formula & method & cell volume V \\
\hline
CuNiSb2 (P-3m1, 4 atoms per cell, 300 K, synchrotron powder XRD) & experiment & 73.17 Å³, or 18.29 Å³ per atom \\
H6C3N8 (P-1, 34 atoms per cell, 150 K, diffraction) & experiment & 291.3 Å³, or 8.57 Å³ per atom \\
HgCr2Se4 (spinel, Fd-3m, 56 atoms per cell) & experiment & 1234 Å³, or 22.03 Å³ per atom \\
Zr3P (Ti3P type, P42/n, Z = 8) & experiment & 624.5 Å³, or 19.51 Å³ per atom \\
Bi2Sr2CuO6 (I4/mmm, 22 atoms per cell) & experiment & 353.6 Å³, or 16.07 Å³ per atom \\
LaMgTl (P-62m, 9 atoms per cell, diffraction) & experiment & 252.6 Å³, or 28.07 Å³ per atom \\
Nb4Fe2N (η nitride, Fd-3m, 112 atoms per cell, Nb-rich limit of homogeneity range) & experiment & 1489 Å³, or 13.30 Å³ per atom \\
BaMg2Si2 (ThCr2Si2 type, I4/mmm, Z = 2) & experiment & 239.8 Å³, or 23.98 Å³ per atom \\
MgV2O4 (magnesiocoulsonite, spinel, Fd-3m, Z = 8, natural mineral) & experiment & 589.5 Å³, or 10.53 Å³ per atom \\
Cs4UGe8O20 (P21/c, 66 atoms per cell, 296 K, diffraction) & experiment & 1126 Å³, or 17.05 Å³ per atom \\
Pu2Co (P-62m, 9 atoms per cell, X-ray diffraction) & experiment & 190.4 Å³, or 21.15 Å³ per atom \\
Ba3CeRu2O9 (P63/mmc, Z = 2, diffraction) & experiment & 440 Å³, or 14.67 Å³ per atom \\
BaTmFeCuO5 (alloy, P4mm, Z = 1, powder XRD) & experiment & 114.1 Å³, or 12.67 Å³ per atom \\
Sc (hcp, P63/mmc, 2 atoms per cell) & experiment & 49.32 Å³, or 24.66 Å³ per atom \\
KBC4O8 (Cmcm, Z = 4, 295 K, diffraction) & experiment & 743.8 Å³, or 13.28 Å³ per atom \\
Bi4Si3O12 (eulytite, I-43d, Z = 4, neutron diffraction) & experiment & 1093 Å³, or 14.38 Å³ per atom \\
YPd3 (Pm-3m, 4 atoms per cell, diffraction) & experiment & 66.97 Å³, or 16.74 Å³ per atom \\
TbH9C5N2O8 (C2221, Z = 4, 296 K, diffraction) & experiment & 1054 Å³, or 10.54 Å³ per atom \\
TiNiSb (F-43m, 12 atoms per cell, diffraction) & experiment & 203.1 Å³, or 16.92 Å³ per atom \\
Pt2Ca (Cu2Mg type, Fd-3m, 24 atoms per cell) & experiment & 438.6 Å³, or 18.28 Å³ per atom \\
FeS (mackinawite, P4/nmm, Z = 2) & experiment & 67.93 Å³, or 16.98 Å³ per atom \\
ErPdAl (Pnma, 12 atoms per cell, 295 K, XRD) & experiment & 230.4 Å³, or 19.20 Å³ per atom \\
TiFe2Sn (Fm-3m, Z = 4, diffraction) & experiment & 224.1 Å³, or 14.01 Å³ per atom \\
CoFe2O4 (spinel, Fd-3m, 56 atoms per cell, 298 K) & experiment & 590.6 Å³, or 10.55 Å³ per atom \\